First-principles data

compound; space group; measured; method; heat capacity at constant pressure at 300 K by r2SCAN [J/(mol K)]
TiZrN; Pmmn; -; r²SCAN, quasi-harmonic to first order, at constant pressure, with the electrons' part, if any; 62.4
Al2MnPu; Cmcm; -; r²SCAN, quasi-harmonic to first order, at constant pressure, with the electrons' part, if any; 96.0
cubic La2O3; Ia-3; La2O3 (P-3m1): heat capacity 108.8 J/(mol K) (298.15 K, evaluated compilation); r²SCAN, quasi-harmonic to first order, at constant pressure, with the electrons' part, if any; 109.5
Nb2TiC2; R-3m; -; r²SCAN, quasi-harmonic to first order, at constant pressure, with the electrons' part, if any; 95.0
NiCd; Fd-3m; -; r²SCAN, quasi-harmonic to first order, at constant pressure, with the electrons' part, if any; 50.0
AlCaLiF6 (LiCAF); -; AlCaLiF6 (P-31c): heat capacity 176 J/(mol K) (single crystal, Cr-doped); r²SCAN, quasi-harmonic to first order, at constant pressure, with the electrons' part, if any; 181.8
SnTi2C MAX phase; P63/mmc; -; r²SCAN, quasi-harmonic to first order, at constant pressure, with the electrons' part, if any; 83.6
CoZn3; P63/mmc; -; r²SCAN, quasi-harmonic to first order, at constant pressure, with the electrons' part, if any; 99.2
NiGeF6; R-3; -; r²SCAN, quasi-harmonic to first order, at constant pressure, with the electrons' part, if any; 161.6
IrCo4Fe; P4/mmm; -; r²SCAN, quasi-harmonic to first order, at constant pressure, with the electrons' part, if any; 142.2
Ni19Ge12; C2; -; r²SCAN, quasi-harmonic to first order, at constant pressure, with the electrons' part, if any; 750
W3La2O12; C2/c; -; r²SCAN, quasi-harmonic to first order, at constant pressure, with the electrons' part, if any; 321
Al2GeTe; I-42d; -; r²SCAN+rVV10, quasi-harmonic to first order, at constant pressure, with the electrons' part, if any; 90.8
PtGeO4; P2/m; -; r²SCAN, quasi-harmonic to first order, at constant pressure, with the electrons' part, if any; 106.2
Hf8C5; R-3m; -; r²SCAN, quasi-harmonic to first order, at constant pressure, with the electrons' part, if any; 266
BeMgSiO4; R3; -; r²SCAN, quasi-harmonic to first order, at constant pressure, with the electrons' part, if any; 107.1
Sn3Zr5; P63/mcm; -; r²SCAN+rVV10, quasi-harmonic to first order, at constant pressure, with the electrons' part, if any; 195.2
TiGeO4; Cmmm; -; r²SCAN, quasi-harmonic to first order, at constant pressure, with the electrons' part, if any; 108.0
AlNbHf2; Cmcm; -; r²SCAN, quasi-harmonic to first order, at constant pressure, with the electrons' part, if any; 97.6
Ag9Zn2Si2; I-43m; -; r²SCAN, quasi-harmonic to first order, at constant pressure, with the electrons' part, if any; 333
A15 IrNb3; -; -; r²SCAN, quasi-harmonic to first order, at constant pressure, with the electrons' part, if any; 96.4
LaNbO4; P2/c; -; r²SCAN, quasi-harmonic to first order, at constant pressure, with the electrons' part, if any; 118.2
GaAsO4; P21/c; GaAsO4 (P3121): heat capacity 118.26 J/(mol K) (298 K); r²SCAN, quasi-harmonic to first order, at constant pressure, with the electrons' part, if any; 105.0
Al2CrV; Fm-3m; -; r²SCAN, quasi-harmonic to first order, at constant pressure, with the electrons' part, if any; 91.2